First-principles data

crystal & symmetry & system & functional & remark & result & experiment \\
\hline
Gd(C2O4)Cl·3H2O & #14 & - & r2SCAN+rVV10 & - & electron effective mass me* along the c direction 2.8 m_e; electron effective mass along the b axis 31 m_e & - \\
ordered Hf0.5Zr0.5S3 & #6 & - & r2SCAN+rVV10 and r2SCAN & signs depend on the cell's orientation & piezoelectric strain tensor component d31 0.0 pC/N; piezoelectric strain tensor component d32 -0.1 pC/N; piezoelectric strain tensor component d33 0.5 pC/N; piezoelectric strain tensor component d35 -0.3 pC/N & - \\
Tl2Rb2TeSe & C2/c & - & r2SCAN & doubtful: it includes the strain energy of another functional's geometry & E_f -0.74 eV per atom & - \\
SrIn2 & #194 & (0001) surface & r2SCAN+rVV10 & - & E_surf 0.86 J/m2 & - \\
Sb2O3 & #114 & - & PBEsol & - & atomic volume 15.2 A^3/atom & Sb2O3 (Fd-3m): volume 17.17 Å³/atom (diffraction) \\
ordered K0.5Na0.5AuS & #38 & - & PBEsol & - & transverse elastic wave velocity in the polycrystal 1.067 km s⁻¹; elastic Debye temperature θD 121.5 K & - \\
SrCaSb4 & P-1 & -1% biaxial strain in the (001) plane & PET-OMat-S (machine-learned potential) & - & strain energy 1.409 meV/atom; average in-plane normal stress (+ tensile, − compressive) -0.745 GPa & - \\
2D heterostructure PbFI/GaSe & - & - & HSE06 with r2SCAN's spin-orbit shift & - & theoretical Eg(bottom layer) 2.98 eV; theoretical Eg(top layer) 2.77 eV & - \\
CaLa2IrO6 & #14 & - & r2SCAN shifted to the HSE06 gap & - & refractive index at 589 nm at 15° to the c axis 1.39; refractive index n along [010] at λ = 589 nm 1.60; refractive index for 589 nm light polarised at an angle of 20° to the a-axis 1.82 & - \\
Ca2YMoO6 & #14 & - & r2SCAN+U & - & energy above the convex hull 30 meV/atom; volumetric mass density 4.63 g/cm3 & - \\
La2Mg5Ag5 & Pmmm & - & r2SCAN & - & DOS at EF 0.64 per eV per atom & - \\
Hf2MoAg & #123 & - & r2SCAN & - & interband imaginary permittivity ε″ at 0.5 eV 62; interband imaginary permittivity ε″ at 0.75 eV 33; interband imaginary permittivity ε″ at 1 eV 24; interband imaginary permittivity ε″ at 1.25 eV 21; interband imaginary permittivity ε″ at 1.5 eV 18; interband imaginary permittivity ε″ at 2 eV 16 & - \\
CoFe3V2(PO4)6 & P1 & - & r2SCAN+U & - & mean Bader effective charge QB of Co 1.86 e; mean Bader effective charge QB of Fe 2.04 e; mean Bader effective charge QB of V 2.08 e; mean Bader effective charge QB of P 3.90 e; mean Bader effective charge QB of O -1.48 e & - \\
Sc2ZrCo & #63 & - & r2SCAN & - & mean Bader atomic volume of scandium 13.5 Å³; mean Bader atomic volume of zirconium 27.0 Å³; mean Bader atomic volume of cobalt 26.5 Å³ & - \\
HfSnO3 & #148 & - & r2SCAN+rVV10 & - & energy of exfoliation 15.0 meV/Å^2; energy cost per atom of exfoliating a layer 38 meV/atom; single-layer ionisation potential 5.84 eV & - \\
Zr2Sn3 & #12 & - & r2SCAN & - & mean Bader effective charge QB of Zr 1.13 e; mean Bader effective charge QB of Sn -0.75 e & - \\